Within r2SCAN+rVV10, Ta5S8 in P312 is found to have a cell volume per atom of 18 A^3/atom.
LaYPS in R3m was studied in MACE-MPA-0 (machine-learned potential), where its stiffness matrix element C44 equals 60.66 GPa, its isotropic Poisson ratio (VRH) equals 0.251, its polycrystalline P-wave velocity equals 5.362 km s⁻¹, its polycrystalline transverse sound velocity equals 3.093 km s⁻¹ and its Debye temperature from elastic constants equals 353.4 K.
Within r²SCAN, Nb2Co2Pd in P4/mbm is found to have a density of states at the Fermi level of 0.56 per eV per atom.
Within r2SCAN+rVV10, chalcopyrite Ga2SbAs is found to have a valence-band hole effective mass within the ab plane of 0.33 m_e and a c-axis hole effective mass of 0.31 m_e.
Within r²SCAN, Na2YInO4 in P2/m is found to have an energy above the ground-state hull of 33 meV/atom, an E_coh of 4.94 eV/atom and a ρ_calc of 4.98 g/cm^3.
Within r2SCAN+rVV10, F-43m BeTe(110) on F-43m InP(110) (remark: this method missed its lab check) is found to have a CBO (BeTe relative to InP) of 1.10 eV.
Mg4CuGa5 in I4 was studied in r²SCAN, where its calculated band gap Eg equals 0.0 eV.
Na2GaTiCl6 in P1 was studied in r2SCAN+U+rVV10, where its closest Ti–Cl contact distance equals 2.41 Å, its closest Na–Cl contact distance equals 2.72 Å and its closest Ga–Cl contact distance equals 2.78 Å.
A (010)-oriented surface of KAlAs2O7 in P-1 (top layer a half layer of K2O2, then AsO, from the bulk band edges) was studied in r²SCAN, where its surface electron affinity χ equals 2.5 eV.
Ag2ZnAl in Pmm2 was studied in r²SCAN, where its ρ_calc equals 7.97 g/cm^3, its energy relative to the most stable decomposition products equals 26 meV/atom, its E_coh equals 2.72 eV/atom and its DOS at EF equals 0.27 per eV per atom.
rhombohedral Ga2O3(10-11) on an orthorhombic SrCaGe(100) substrate was studied in r2SCAN+rVV10, where its interface separation energy equals 2.28 J/m², its d_min (film–substrate) equals 2.18 Å and its interface dipole (ID) equals 2.80 eV.
Zr4CO in P2/m was studied in r²SCAN, where its Zr 4d partial density of states at the Fermi level per eV per Zr atom equals 0.88, its C 2p partial density of states at the Fermi level per eV per C atom equals 0.16 and its O 2p partial density of states at the Fermi level per eV per O atom equals 0.088.
Sr2Au5Zn5 in Pmmm was studied in r²SCAN, where its σ_abs/V for a small spherical nanoparticle in water at λ = 400–700 nm equals 28 μm²/μm³ and its σ_abs/V for a small spherical nanoparticle in water at λ = 700–1350 nm equals 3.2 μm²/μm³.
Within HSE, TiNbO4 in P-1 is found to have a calculated minimum vertical gap between the valence and conduction bands of 2.00 eV.
Within r2SCAN+rVV10, C18H19NO2 in P-1 is found to have a per-atom electron population of the occupied C(2p) states of 2.8, a C 2p-band center vs. VBM (occupied states) of -4.24 eV, a per-atom electron population of the occupied H(1s) states of 0.7, a H 1s-band center vs. VBM (occupied states) of -4.87 eV, a per-atom electron population of the occupied O(2p) states of 4.6 and an O 2p-band center vs. VBM (occupied states) of -2.89 eV.
Fm-3m CaF2(111) on Pnma YF3(101) was studied in r2SCAN+rVV10 with HSE06 band edges, where its VBO (CaF2 relative to YF3) equals 0.74 eV and its CBO (CaF2 relative to YF3) equals -0.08 eV.
RbDyS2 in R-3m was studied in r2SCAN+rVV10 and r2SCAN, where its ν of the strongest IR band equals 178 1/cm, its infrared intensity IIR of the strongest IR-active phonon equals 1096 km/mol, its infrared intensity sum equals 1372 km/mol and its maximum polar-mode LO frequency ωLO equals 297 1/cm.
Within r²SCAN, C on La's site in hexagonal La2O3 in P-3m1 (remark: C_La(-5) may not be converged; C_La can rearrange into a lower defect; the host may rearrange around C_La(-5); the host may rearrange around C_La(-4)) is found to have a charge-state transition level (4-/5-) referenced to the VBM of 3.90 eV.
Within BEEF-vdW, L21 Ni2HfGa is found to have an a-axis length of 6.109 Å. When Ni2HfGa (Fm-3m) is measured, a = 6.045 Å (diffraction).
Within r²SCAN, BaPd3In2 in Cmcm is found to have an intensity reflection coefficient at 450 nm of 49 %, an intensity reflection coefficient at 550 nm of 57 %, an intensity reflection coefficient at 633 nm of 61 % and an intensity reflection coefficient at 650 nm of 62 %.
Within r²SCAN, Ti2Mo in C2/m is found to have a per-atom electron population of the occupied Ti(3d) states of 2.9, a titanium 3d band centre (filled states only, Fermi level at zero) of -1.35 eV, a per-atom electron population of the occupied Mo(4d) states of 5.6 and a molybdenum 4d band centre (filled states only, Fermi level at zero) of -1.83 eV.
Within r²SCAN, NaCaYCdF8 in I-4m2 is found to have a DOS effective mass md* of the conduction band of 0.63 m_e, a 300 K effective density of conduction-band states NC of 1.3e+19 cm⁻³, an energy of the next conduction band above the lowest one of 2.06 eV, a hole eff. mass of 3.6 m_e, a valence-band density-of-states effective mass of 6.8 m_e and an effective density of states in the valence band at 300 K of 4.4e+20 cm⁻³.
BaGa2Sn in Pnma was studied in r²SCAN, where its dip position in the reflection spectrum equals 490 nm and its R_min at the reflectivity dip equals 54 %.
Within r2SCAN+rVV10 with HSE06 band edges, orthorhombic BaTiO3(100) grown on SiC(110) (F-43m) is found to have a VBO (BaTiO3 relative to SiC) of -2.02 eV and a CBO (BaTiO3 relative to SiC) of -0.73 eV.
Ag2CrO2 in P-3m1 was studied in r2SCAN+U, where its maximum ρλ over the transport axes equals 26.8 ×10⁻¹⁶ Ω m² and its transport spin polarization Pt equals -23 %.
NaLiReF6 in P-31c was studied in r²SCAN, where its DOS effective mass md* of the conduction band equals 25 m_e, its 300 K effective density of conduction-band states NC equals 3.2e+21 cm⁻³, its splitting between the lowest CB and the next like-spin CB equals 0.00 eV, its energy separation to the opposite-spin conduction band minimum equals 1.87 eV, its valence-band density-of-states effective mass equals 31 m_e and its effective density of states in the valence band at 300 K equals 4.4e+21 cm⁻³.
Within r2SCAN+rVV10 with HSE06 band edges, a Cl-on-Se substitution in GeAsSe in Pnna is found to have a number of unpaired electrons in the +1 charge state of 0.00, a number of unpaired electrons in the 0 charge state of 1 and a number of unpaired electrons in the -1 charge state of 0.00.
Ti2NbSi in P42/n (double counting: fixed, bands: r2scan, kelvin: 600) was studied in r2SCAN+DMFT at 600 K with a fixed double counting, where its magnetic-ion character at the poorer band edge in DMFT, set to 0 if gapless or if a wide band determines the gap equals 0.00 %.
Tl3Ca2PaSe6 in C2/m was studied in r2SCAN with spin–orbit coupling, where its spin splitting of the valence band equals 0.00 meV, its VB spin-splitting coefficient α equals 0.00 eV Å, its conduction-band spin splitting Δc equals 0.00 meV and its spin-splitting coefficient α for conduction electrons equals 0.00 eV Å.
Im-3m V(110) on Fm-3m NiSi2(111) was studied in r2SCAN+rVV10, where its interface separation energy equals 3.89 J/m², its d_min (film–substrate) equals 2.36 Å and its ΔΦ (V relative to NiSi2) equals 0.32 eV.
Heusler Rh2CuSn was studied in BLYP, where its cell volume per atom equals 16 A^3/atom. In the lab, it shows a volume of 14.51 Å³/atom (diffraction).
Within r2SCAN+D3(BJ), sulfur in P21/c (-3.6% strain along [001], no Poisson relaxation) is found to have a conduction-band effective mass of 0.76 m_e.